{"compound": "ordered Mo₀.₅W₀.₅Te₂", "space_group": "No. 12", "system": "In_Mo defect, 1 in 4", "method": "rVV10", "unit-cell edge length a [Å]": 29.94, "unit cell dimension b [Å]": 3.615, "c-axis length [Å]": 6.262, "average nearest-neighbor distance at the 6-coordinate dopant site [Å]": 3.001, "relative change in mean atomic volume [%]": 3.860}
{"compound": "Ti₆RuCu₃", "space_group": "No. 99", "method": "r²SCAN+rVV10", "crystal density [g/cm3]": 6.57, "decomposition energy ΔEd (compound minus competing phases) [meV/atom]": 20, "cohesion energy [eV per atom]": 5.10, "density of states at the Fermi energy [per eV per atom]": 0.62}
{"compound": "TiAl₃", "space_group": "No. 65", "system": "on the lattice of CuAl3", "lab value": "unstrained TiAl3 (phase not stated): band gap 0 eV (metallic, no gap)", "method": "WC", "calculated band-gap energy [eV]": 0.00}
{"compound": "CsBiS₂", "space_group": "No. 194", "method": "DD-RSH-CAM with spin-orbit coupling", "calculated bandgap difference (lowest direct − fundamental, DD-RSH-CAM) [eV]": 0.49}
{"compound": "Mn2VBr6", "space_group": "P2/m", "method": "r²SCAN+rVV10", "decomposition energy ΔEd (compound minus competing phases) [meV/atom]": 31}
{"compound": "Rb₂K₂AuSb", "space_group": "No. 187", "method": "r²SCAN+rVV10", "crystal density [g/cm3]": 4.19, "decomposition energy ΔEd (compound minus competing phases) [meV/atom]": 53, "cohesion energy [eV per atom]": 2.10}
{"compound": "PtAuCu₆", "space_group": "No. 225", "method": "EAM (force field)", "cell volume per atom [Å^3/atom]": 12.4}
{"compound": "La₂IrI", "space_group": "No. 166", "method": "r²SCAN+rVV10", "net magnetization [μB/atom]": 0.00}
{"compound": "Al₂NbRu₃", "space_group": "No. 123", "method": "PBEsol", "resistivity–mean free path product in the basal plane [10⁻¹⁶ Ω m²]": 13.81, "ρ0λ along c [10⁻¹⁶ Ω m²]": 12.09, "polycrystalline Poisson's ratio ν (Hill average)": 0.285, "isotropic aggregate VP [km/s]": 6.566, "shear sound speed (polycrystalline) [km/s]": 3.598, "Debye temperature derived from elastic moduli [K]": 495.2}
{"compound": "AgCuAl₂", "space_group": "No. 156", "method": "r²SCAN+SOC", "remark": "doubtful", "density of electronic states g(E) within roughly 0.2 eV on either side of the Fermi level [states/eV per atom]": 0.249}
{"compound": "AcNiSn₃", "space_group": "No. 65", "method": "r²SCAN, for the best-conducting or the mean polarisation", "lowest plasmon resonance energy (max-conductivity or avg. polarization) [eV]": 12.67}
{"compound": "CdZnSe2", "space_group": "P-4m2", "system": "-2% uniaxial strain along [001]", "lab value": "unstrained CdZnSe2 (alloy, F-43m): band gap 2.1 eV (experimental value quoted from Adachi's 2009 compilation)", "method": "HSE06@PBE", "calculated band-gap energy [eV]": 1.77}